DFT results

In the lab, LiInS2 (Pna21) shows a thermal conductivity of 7.6 W/(m K) (along c, 300 K).
Task: estimate the PBEsol result for lithium indium sulfide (space group R3m, no. 160) (remark: doubtful).
Answer: lattice thermal conductivity parallel to c (300 K) 3.975 W/m-K